DFT results

r2SCAN+U run on Mn3O5 [P-1] finished: volume = 10.3 Å³ per atom
DFT (r2SCAN) run on VW₂ReO₁₂ [P1̄] finished: volume = 12.8 Å³ per atom
r2SCAN+D3(BJ) run on PdO₂F₂ [P1̄], biaxial ε∥ = +1.6%, (100) plane finished: volume = 12.5 Å³ per atom
DFT (r2SCAN) run on PbGeSi [P1̄] finished: volume = 27.1 Å³ per atom
DFT (r2SCAN) run on CsPdRu2O8 [C2/m] finished: volume = 16.9 Å³ per atom
DFT (PBEsol) run on barium metasilicate [P2₁2₁2₁], at 3 GPa finished: volume = 15.1 Å³ per atom
DFT (r2SCAN) run on CoTa₀.₅Sn₁.₅ [I4/mcm], random solid solution finished: volume = 17.2 Å³ per atom
DFT (r2SCAN) run on AlB₂N₃ [Cmc2₁], at 12 GPa finished: volume = 7.0 Å³ per atom
HISS run on Ca₇As₃O₂ [I4/mmm] finished: volume = 21.8 Å³ per atom
MACE-MPA-0 (machine-learned potential) run on ScPtNiGa [P-6m2] finished: volume = 16.1 Å³ per atom
r2SCAN+rVV10 run on CsSnSe₂S [P1̄] finished: volume = 31.9 Å³ per atom
DFT (r2SCAN) run on Zn₂Ga₃Al₂ [Immm] finished: volume = 17.2 Å³ per atom
WC run on La2ScAlO6 [R-3] finished: volume = 11.9 Å³ per atom
r2SCAN+U run on Cu₂TcO₃ [C2/m] finished: volume = 12.1 Å³ per atom
DFT (r2SCAN) run on UO3 [C2/c] finished: volume = 13.4 Å³ per atom [expt.: UO3 (Pm-3m): volume = 18.06 Å³/atom (diffraction)]
r2SCAN+rVV10 run on NiFeAl2S5 [P2/m] finished: volume = 16.8 Å³ per atom
r2SCAN+rVV10 run on Rb₂NaUTe₄ [P2/m] finished: volume = 37.7 Å³ per atom
DFT (PBEsol) run on K₃NaAg₂SbBi [Pm], Pm-type order, 48% pairs of dissimilar atoms finished: volume = 32.1 Å³ per atom
DFT (r2SCAN) run on AgZr₂TeO₈ [C2/m] finished: volume = 12.5 Å³ per atom
DFT (r2SCAN) run on ScFeGe [P-62m] finished: volume = 16.4 Å³ per atom
r2SCAN+rVV10 run on CuPuGeTe3 [P21/m] finished: volume = 27.3 Å³ per atom
MACE-MPA-0 (machine-learned potential) run on NaLiSn4Cl10 [I422] finished: volume = 28.3 Å³ per atom
DFT (LDA) run on half-Heusler TiIrSb [F4̄3m] finished: volume = 18.5 Å³ per atom
DFT (r2SCAN) run on Pd₁₆B₃ [C2/c] finished: volume = 13.9 Å³ per atom